First-principles data

[r2SCAN+U] TlNpWO6 [Cm]: volume = 17.8 Å³/atom
[PBEsol] MgCd2O3 [P3m1]: volume = 14.8 Å³/atom
[r2SCAN+rVV10] C6H5Ag2BrO5S [P21/c]: volume = 11.8 Å³/atom [measured: volume = 12.79 Å³/atom (295 K, diffraction)]
[r2SCAN+rVV10] La6SiAs2Se3 [C2/m]: volume = 29.1 Å³/atom
[r2SCAN] LiTaIr2 [Fm-3m], non-spin-polarized: volume = 14.3 Å³/atom
[HSE06] CaLaZnSbO6 [Cm]: volume = 12.5 Å³/atom
[PET-OMat-S (machine-learned potential)] Cr5Ge3C [P63/mcm], uniaxially strained by -1.2% along [0001]: volume = 12.0 Å³/atom
[rVV10] epsilon-dititanium nitride, (100)-plane biaxial strain: +1.2%: volume = 12.7 Å³/atom [measured: unstrained Ti2N (P42/mnm): volume = 12.37 Å³/atom (diffraction)]
[r2SCAN] Sr2Pt4Al3 [Cmce]: volume = 19.0 Å³/atom
[PBEsol] HfGe3O8 [Pm]: volume = 13.9 Å³/atom
[PET-OMat-S (machine-learned potential)] TiSi4C5 [R3m]: volume = 11.0 Å³/atom
[r2SCAN+rVV10] Rb3FeS3 [P21/c]: volume = 29.6 Å³/atom
[r2SCAN] TiNb2C3 [Immm]: volume = 10.9 Å³/atom
[r2SCAN] CaAg5 [F-43m]: volume = 19.9 Å³/atom
[r2SCAN] PbGeS2 [P4/mmm]: volume = 23.6 Å³/atom
[r2SCAN+rVV10] OsPtSb6 [C2/m]: volume = 25.5 Å³/atom
[r2SCAN] Ir2GaB2 [I4/mmm]: volume = 11.4 Å³/atom
[r2SCAN+SOC] A15 Mo3Al [Pm-3n]: volume = 15.1 Å³/atom
[vdW-DF2] NiVP2 [P63/mmc]: volume = 14.2 Å³/atom
[r2SCAN] Y3NiSn3Ge2 [P-62m]: volume = 22.2 Å³/atom
[r2SCAN+rVV10] C12H14N4NiO6 [P-1]: volume = 9.1 Å³/atom [measured: volume = 9.86 Å³/atom (298 K, diffraction)]
[r2SCAN] Rh2Si [Pnma]: volume = 13.1 Å³/atom
[r2SCAN] Sr2InRhO6 [Fm-3m]: volume = 13.1 Å³/atom
[HSE06+D3] C4H6N2Te2Ge [Pmmn], 1 GPa: volume = 15.4 Å³/atom